- rock-salt CaSe in Fm-3m: LDA isotropic shear modulus 37.9 GPa, isotropic Young's modulus 93.1 GPa, isotropic Poisson's ratio 0.229, elastic constant C11 133 GPa, elastic constant C12 19.5 GPa, elastic constant C13 19.5 GPa
- rock-salt samarium monosulphide in Fm-3m, no. 225, 4f in valence: r²SCAN+rVV10 isotropic shear modulus 43.5 GPa, isotropic Young's modulus 105 GPa, isotropic Poisson's ratio 0.210, elastic constant C11 163 GPa, elastic constant C12 9.5 GPa, elastic constant C13 9.5 GPa [measured: shear modulus = 36.5 GPa (NaCl type, polycrystal), Young's modulus = 83 GPa (piezoelectric ultrasonic composite oscillator), Poisson's ratio = 0.208 (NaCl type, polycrystal), C11 = 120 GPa (cubic), C12 = 12 GPa (cubic)]
- B1 lanthanum monotelluride: LAK isotropic shear modulus 20.6 GPa, isotropic Young's modulus 54.5 GPa, isotropic Poisson's ratio 0.326, elastic constant C11 127 GPa, elastic constant C12 14.8 GPa, elastic constant C13 14.8 GPa
- Ti2AlN in P63/mmc: HSE06+D3 isotropic shear modulus 153 GPa, isotropic Young's modulus 363 GPa, isotropic Poisson's ratio 0.188, elastic constant C11 397 GPa, elastic constant C12 82.8 GPa, elastic constant C13 107 GPa [measured: shear modulus = 120 GPa (211 MAX phase), Young's modulus = 235 GPa (ceramic, approximate; hot pressed at 1300 C, about 96% Ti2AlN with minor Ti3Al, TiN, Ti3AlN, ultrasonic), Poisson's ratio = 0.18 (MAX phase, hexagonal)]
- Mg7Si4O14(OH)2 in C2: BEEF-vdW isotropic shear modulus 84.2 GPa, isotropic Young's modulus 207 GPa, isotropic Poisson's ratio 0.231
- zircon-type erbium orthovanadate: r²SCAN0 isotropic shear modulus 61.0 GPa, isotropic Young's modulus 162 GPa, isotropic Poisson's ratio 0.328, elastic constant C11 287 GPa, elastic constant C12 55.9 GPa, elastic constant C13 97.8 GPa [measured: C11 = 256.6 GPa (Brillouin scattering), C12 = 53 GPa (Brillouin scattering), C13 = 79 GPa (Brillouin scattering)]
- 2H-molybdenum diselenide: PBE+U isotropic shear modulus 14.1 GPa, isotropic Young's modulus 34.4 GPa, isotropic Poisson's ratio 0.224, elastic constant C11 139 GPa, elastic constant C12 37.3 GPa, elastic constant C13 0.9 GPa [measured: C11 = 191 GPa (single crystal, micro-Brillouin light scattering), C12 = 49 GPa (single crystal, micro-Brillouin light scattering)]
- alpha-tungsten carbide: PBEsol isotropic shear modulus 296 GPa, isotropic Young's modulus 715 GPa, isotropic Poisson's ratio 0.209, elastic constant C11 736 GPa, elastic constant C12 247 GPa, elastic constant C13 187 GPa [measured: shear modulus = 262 GPa (298 K), Young's modulus = 695 GPa, Poisson's ratio = 0.21 (ceramic, typical value), C11 = 720 GPa (single crystal), C12 = 254 GPa (single crystal, ultrasonic pulse-echo), C13 = 267 GPa (single crystal)]